| compound | symmetry | system | method | remark | result | experiment |
|---|---|---|---|---|---|---|
| tetragonal Sn₂RuNiNb₂ | I4̄2d | - | r2SCAN meta-GGA | - | averaged Nb self-IFC 194 N/m; averaged Ni self-IFC 163 N/m; averaged Ru self-IFC 254 N/m; averaged Sn self-IFC 186 N/m | - |
| orthorhombic Be₇MgTe₈ | Cmc2₁ | - | r2SCAN+rVV10 | - | B0 57 GPa | - |
| K2CuVS4 | Fddd | electrons | r2SCAN+SOC | The undoped crystal's own electrons and holes change the coefficient by 10 μV/K or more up to 10¹⁸ per cm³ at 900 K, and the second set's often at heavier doping and lower temperature too. Those values hang on the gap, and on giving electrons and holes the same relaxation time. r2SCAN usually makes a gap too narrow. HSE06 gives these bands a gap of 2.29 eV | Seebeck coefficient (1e+18 cm⁻³ doping, 300 K) -672 μV/K; Seebeck coefficient (1e+19 cm⁻³ doping, 300 K) -474 μV/K; Seebeck coefficient (1e+20 cm⁻³ doping, 300 K) -278 μV/K; Seebeck coefficient (1e+21 cm⁻³ doping, 300 K) -99 μV/K | - |
| orthorhombic SnAg₃ | Pmm2 | - | r2SCAN meta-GGA | - | shear modulus G 22.0 GPa; Young's modulus (Y) 60.7 GPa; Poisson's ratio 0.38; mass density 9.64 g/cm³; bulk modulus B 83.9 GPa; universal anisotropy index (5G_V/GR + KV/KR − 6) 0.69 | SnAg3 (Cu3Ti type (oP8), Pmmn): density = 9.93 g/cm³; SnAg3 (Pmmn): Young's modulus = 75 GPa (nanoindentation) |